| Element | First electron affinity (eV) |
|---|---|
| titanium | 0.076 |
| gallium | 0.30 |
| indium | 0.38 |
| antimony | 1.05 |